Simulation summary

[HSE06] BaAg4Sb2 (R-3m): theoretical band gap = 0.00 eV
[r2SCAN] (111) Fe3Co5 surface (Cmmm): surface energy = 2.77 J/m2
[r2SCAN] (021) vanadium(IV) oxide surface (Pbca), top layer 2 O, then 2 V: work function = 5.62 eV [experiment: VO2 (P21/c): work function = 4.81 eV]
[r²SCAN+U] Ni3Fe2Ti(PO4)6 (R3): energy above hull = 110 meV/atom, density = 3.54 g/cm³
[r²SCAN shifted to the HSE06 gap] Na2SiN2 (Ibam): refractive index at long wavelengths = 1.85, electronic permittivity = 3.42, refractive index at 589 nm = 1.88, birefringence at long wavelengths = 0.130, birefringence at 589 nm = 0.136, Abbe number = 33
[r2SCAN] NiIr (I41/amd): bulk modulus = 295 GPa
[r²SCAN+rVV10] C4H7N8NaO3 (P-1): nearest neighbours (O–H) = 0.97 Å, nearest neighbours (N–H) = 1.02 Å, nearest neighbours (C–O) = 1.25 Å, nearest neighbours (N–N) = 1.30 Å, nearest neighbours (C–N) = 1.32 Å, nearest neighbours (Na–O) = 2.33 Å
[r2SCAN] Sr2InTaO6 (P21/c): volume = 13.4 Å³/atom [experiment: volume = 13.35 Å³/atom (diffraction)]